formula, space group, system, method, remark, result, experimental value
Rb₄P₂₁I (0 1 0), Cmcm, "terminated by half a plane of Rb over P, from the bulk band edges", HSE06, -, surface ionisation energy 4.53 eV, -
Mn₃BC, Cmcm, -, r2SCAN, -, ρ 6.51 g/cc; cohesive energy E_c 4.86 eV atom⁻¹; DOS at the Fermi level 0.467 per eV per atom, -
Cu₂GaSe₂S, Cc, -, r2SCAN, -, EFG V_zz (Ga) -2.17 ×10²¹ V/m²; asymmetry parameter η of the Ga EFG tensor 0.76; magnitude of e²qQ/h at the Ga site 8.99 MHz; maximum gallium nuclear quadrupole resonance (NQR) frequency 4.91 MHz; EFG V_zz (S) -6.23 ×10²¹ V/m²; asymmetry parameter η of the S EFG tensor 0.88, -
glassy Te₀.₅Sb₀.₃₆Ge₀.₁₄, -, -, r2SCAN+rVV10, a learned potential made the glass; this method failed its lab check; its conductivities tend to be low, k_AF (T = 600 K) 0.155 W m⁻¹ K⁻¹, -
CoIr₅Al₆, Cmmm, -, r2SCAN, -, (ρλ)_max (worst transport axis) 27.2 ×10⁻¹⁶ Ω m²; transport spin polarization -19 %, -
Rb₂LiAgThO₄, Cm, -, LDA, -, m_e* 0.69 mₑ, -
CsGaCl₄, Pnma, -, r2SCAN+rVV10, without LO-TO splitting, top zone-centre optical mode 398 cm-1, -
SrAuSn₂ (1 0 0), Cmcm, terminated by SrAuSn₂ over SrAuSn₂, r2SCAN, -, "surface relaxation Δz of the outer Sr atoms (relative to the slab center, outward positive) -0.21 Å; surface relaxation Δz of the outer Sn atoms (relative to the slab center, outward positive) 0.20 Å; surface relaxation Δz of the outer Au atoms (relative to the slab center, outward positive) -0.21 Å", -
Y₄AuTe₃, Cmmm, -, r2SCAN+rVV10, -, "Drude plasma energy ħΩ_p 2.71 eV; v_F,rms 3.54 ×10⁵ m/s; ρλ 27.1 ×10⁻¹⁶ Ω m²; smallest intraband plasma frequency 2.33 eV; plasma frequency along the direction where it is highest 2.92 eV; resistivity–mean free path product along the best axis 21.4 ×10⁻¹⁶ Ω m²", -
CdS, R3m, holes in the valence band, HSE06 + spin-orbit coupling, -, thermoelectric power at 600 K and a carrier density of 1e+18 cm⁻³ 674 uV/K; thermoelectric power at 600 K and a carrier density of 1e+19 cm⁻³ 476 uV/K; thermoelectric power at 600 K and a carrier density of 1e+20 cm⁻³ 283 uV/K; thermoelectric power at 600 K and a carrier density of 1e+21 cm⁻³ 114 uV/K, -
LuGaH4F2, I4/mmm, -, PBEsol, -, length of lattice vector a 5.297 Å; lattice parameter c 8.243 Å; ρ 4.116 g/cc, -
Ba3Zn2NpO9, P-3m1, -, r2SCAN, -, local magnetic moment on Zn 0.07 μB, -
LaYRu, P6̄2m, Ru-99 Mossbauer data, r2SCAN, -, ⟨δ⟩ relative to Ru metal 0.17 mm/s, -
In5NP2As2, R3m, -, vdW-DF3-opt1, -, minimum optical phonon frequency ω_min at the Γ point (imaginary modes negative) 30.22 cm-1, -
pyrite-type MgF₂ (3 1 1), -, -, r2SCAN, -, E_surf 0.86 J/m², -
Sr₂ZnSbAs, Cmc2₁, -, r2SCAN+rVV10, -, average atomic basin volume of strontium from Bader analysis 20.9 Å³; average atomic basin volume of zinc from Bader analysis 18.5 Å³; average atomic basin volume of antimony from Bader analysis 44.9 Å³; average atomic basin volume of arsenic from Bader analysis 40.9 Å³, -
K₂LaPmTe₄, P2/m, -, r2SCAN+rVV10, -, "a-axis hole mass m_h,a 0.49 mₑ; b-axis hole mass m_h,b 0.49 mₑ; hole effective mass m_h* normal to the (001) plane 2.2 mₑ", -
ZrSiS, P4/nmm, -, r2SCAN, -, ω_p 2.5 eV; ⟨v_F²⟩^(1/2) 0.61 ×10⁶ m/s; DOS at E_F summed over both spin channels 0.11 per eV per atom; total e–ph coupling constant 0.11; transport e-ph coupling strength (λ_tr) 0.12; phonon energy at 50% of the integrated transport EPC strength λ_tr 32 meV, "plasma energy = 2.98 eV (in the basal plane, at 300 K, from a fit to optical conductivity, on a single crystal)"
C₂₆H₂₉HgNO₃, P1, -, r2SCAN+rVV10, -, E_hull 208 meV per atom; cohesive energy E_c 4.79 eV atom⁻¹; ρ 1.88 g/cc; formation enthalpy with spin-orbit coupling -0.086 eV atom⁻¹, -
P63/mmc AuSn(10-10) on P63/mmc InGaO3(0001), -, -, r2SCAN+rVV10, this method failed a lab check: work of separation, work of separation (WoS) 1.13 J/m², -
Y₃Cu₂Si₃, Cmcm, -, r2SCAN, -, imaginary part of the interband dielectric function at 0.5 eV 39; imaginary part of the interband dielectric function at 0.75 eV 33; imaginary part of the interband dielectric function at 1 eV 25; imaginary part of the interband dielectric function at 1.25 eV 21; imaginary part of the interband dielectric function at 1.5 eV 19; imaginary part of the interband dielectric function at 2 eV 16, -
Ti₃TaFe₂, P4/mmm, -, r2SCAN, -, electronic DOS at the Fermi energy 0.67 per eV per atom, -
"bct In(101) on a cubic ZnAl₂O₄(100) substrate, coincidence cell 4", -, -, r2SCAN+rVV10 with HSE06 band edges, this method failed a lab check: a barrier's change between two metals on one substrate, n-SBH 2.22 eV; p-SBH 3.82 eV, -
P63/m Si3N4(10-10) on R-3m Bi2Te2Se(0001), -, -, r2SCAN+rVV10, -, work of separation (WoS) 0.676 J/m²; shortest nearest-neighbor distance across the interface 2.19 Å; interface dipole 1.22 eV, -